Calculated properties

Calculations on CrZrF6 in I4/mmm with hybrid DFT (HSE06) yield a HSE06 band gap reduction on ferromagnetic spin alignment of 0.27 eV and a HSE06 electronic gap with all magnetic moments aligned parallel of 3.54 eV. With DFT (r2SCAN), we obtain for ScGa3O6 in Pna21 a volumetric mass density of 5.40 g cm⁻³ and a crystal binding energy relative to isolated atoms of 5.44 eV/atom. Calculations on AlB3SbAs3 in R3m with PBEsol+D3 (remark: doubtful: the gap is so narrow that the bands may be crossed or inverted) yield a computed bandgap energy of 0.0 eV. With PBE (216 sites) and PyCCE, we obtain for the NV⁻ colour centre in diamond strained by (+0.5, +0.5, 0)% with one back-position Si atom, 0.5% carbon-13 and 10% silicon-29 an isotropic ¹³C HFCC at C1 of 126 MHz, a nuclear memory count per defect centre of 0.269, an inhomogeneous dephasing time T_2* of 3.83 µs and a spin coherence time T_2 of 1.95 ms. With DFT (r2SCAN), we obtain for cubic magnesium silicide (-0.75% biaxial strain in the (001) plane) a volume per atom of 21 A^3/atom. In the lab, unstrained Mg2Si (Fm-3m) shows a volume of 21.22 Å³/atom (diffraction). With DFT (r2SCAN), we obtain for Li2NiAt6 in P-31m a net magnetization of 0.0 μB per atom. With r2SCAN+rVV10, we obtain for rhombohedral AgGe₂SbTe₄ in R3m, rhombohedral a computed bandgap energy of 0.2 eV. Calculations on Ga2P3H3 in Cc with DFT (r2SCAN) yield a volume per atom of 17 A^3/atom.